Computed values

compound, space group, system, theory, result, lab value
Li2 Na1 S1, "P3̄m1, trigonal", -, r2SCAN, magnetic moment 0.00 μB/atom, -
Cs2Li3MgAs2, P3m1, -, r2SCAN, volume 31.6 Å³/atom, -
As2 K2 Na1 Sc1, "Ibam, orthorhombic", -, HSEsol, theoretical least direct gap 2.03 eV; density 2.85 g/cm³; energy above competing phases -39 meV/atom, -
B1 F1 O1, "Pmn2₁, orthorhombic", -, r2SCAN, density 2.80 g/cm³; cohesive energy 6.03 eV/atom, -
Re1 Si4 V1, -, "(100) slab, ~8 Å slab cut parallel to {001} of the tetragonal parent structure, with Ga occupying the outermost Si sites", vdW-DF-cx, work function 3.51 eV, -
calcite-type AlBO₃, "R3̄c, rhombohedral", biaxially strained by +1.5% in the (0001) plane, PBEsol, static dielectric constant 8.9, -
Ba1 Ni1 O2, "Cmcm, orthorhombic", -, PBE+U, formation energy -1.95 eV/atom, -
Br3 Li2 Na1, "P3̄m1, trigonal", -, r2SCAN, Debye mean of the sound speeds 2.38 km/s; highest sound speed in any direction 3.83 km/s; lowest sound speed in any direction 2.02 km/s; acoustic impedance of a polycrystal 12.6 MRayl; least lattice thermal conductivity at 300 K by Cahill's model 0.53 W/(m K), -
LiVO3, C2/m, -, r²SCAN+rVV10, volume 12.9 Å³/atom, -
C1 Mn3 Rh1, "P4̄m2, tetragonal", -, PBE, largest atomic moment 2.15 μB; magnetisation 0.00 T; size of the spin polarisation at Fermi level 0.0 %; lead of parallel spins over the best other order -202 meV per magnetic atom, -
Ge2 Ru2 Y1, "I4/mmm, tetragonal", -, r2SCAN, mean absorption of a small sphere in water from 700 to 1350 nm 8.2 μm² per μm³; mean absorption of a small sphere in water from 400 to 700 nm 16.5 μm² per μm³, -
ordered Mo₀.₅W₀.₅C, "P3̄m1, trigonal", -, PET-OMAD-S (machine-learned potential), bulk modulus 359 GPa, "Mo0.5W0.5C (alloy, P-6m2): bulk modulus = 399.9 GPa (in situ high-pressure XRD)"
F3 Li7 Mn2 O6, "R3̄, rhombohedral", -, "derived from harmonic phonons (r²SCAN+U, with PBEsol+U's Born charges)", harmonic heat capacity per volume at 298 K by r2SCAN+U 3.78 MJ/(m³·K), -
Li8 O25 Tc6, "P1, triclinic", -, GW (G₀W₀@r²SCAN), theoretical band gap 4.14 eV, -
Na2O, Fm-3m, -, HSE06, theoretical least direct gap 3.38 eV, -
As2 Mn1 O5, "P1, triclinic", transition: Curie, "r²SCAN+U fit to orders, Monte Carlo", Curie temperature by the fit to orders 91 K, -
Tm3Sc4S8, P4/mmm, -, PBE, volume 19.9 Å³/atom, -
Pd1 S1 Sr1, "Cmcm, orthorhombic", -, r2SCAN, formation energy -1.41 eV/atom, -
Li1 O6 V3, "Cm, monoclinic", -, r2SCAN, density 4.36 g/cm³; energy above competing phases 12 meV/atom; cohesive energy 5.89 eV/atom, -
Al3 C4 Ti2, "P6₃/mmc, hexagonal", -, PBE, volume 10.9 Å³/atom, -
Se2 Sn1 Te2 Zr1, "P2/m, monoclinic", "two-dimensional crystal, 2 layers thick", LDA, cleavage energy 0.27 J/m2, -
"HfO2: the (−111) surface of monoclinic HfO2 with 2 F and 2 H added, and 1 O removed, structure 748ee1", -, -, PBEsol, energy from the start -2.32 eV, -
Au1 La4 Li1 O8, "Cmmm, orthorhombic", -, r2SCAN, bulk modulus 124 GPa, -
ordered Sn₀.₅Si₀.₅O₂, "Cmmm, orthorhombic", biaxially strained by -1.5% in the (001) plane, PBE, static dielectric constant 14.1, -
Sr5Sb3H, P63/mcm, -, PBE, density 4.65 g/cm³; energy above competing phases -40 meV/atom; cohesive energy 3.03 eV/atom, -
Li1 Ni1 O2, "I4₁/a, tetragonal", "double counting: following, kelvin: 600", "PBEsol+DMFT at 600 K, paramagnetic", gap of the paramagnet by DMFT 0.0 eV; paramagnet's largest lasting local moment along one axis by DMFT 1.0 μB; largest instantaneous local moment along one axis by DMFT 1.36 μB, Li1 Ni1 O2 (R-3m): band gap = 0.4 eV (powder)
Ag, -, -, PBEsol, resistivity at 300 K 1.6 μΩ cm, "resistivity = 1.6 μΩ cm (fcc, 293 K)"
Ag1 Ti2, "I4/mmm, tetragonal", "+3% (001) biaxial strain, out-of-plane dimension fixed", PBEsol, resistivity from phonons at 300 K (in the basal plane) 28.27 μΩ cm; resistivity from phonons at 300 K (along c) 18.22 μΩ cm; electron-phonon coupling constant λ 0.284; electrons' mean free path at 300 K 7.058 nm, -
Mn3 O6 Ti1, "R3, rhombohedral", -, r²SCAN+U, density 5.00 g/cm³; energy above competing phases 88 meV/atom, -
B1 In1 P1 Sb1, "R3m, rhombohedral", -, vdW-DF-C09, hole mass (harmonic mean over directions) 0.150 m_e; shear modulus (Hill average) 44.25 GPa; Young's modulus (Hill average) 110.6 GPa; elastic constant C11 135.7 GPa; elastic constant C12 39.01 GPa, -
Ba2 Ca1 Ga1, "Cmmm, orthorhombic", -, r2SCAN, magnetic moment 0.11 μB/atom, -
3R-AgInO₂, -, pressure: 10 GPa, PBEsol, volume 13.6 Å³/atom, AgInO2 (R-3m) at ambient pressure: volume = 14.63 Å³/atom (diffraction)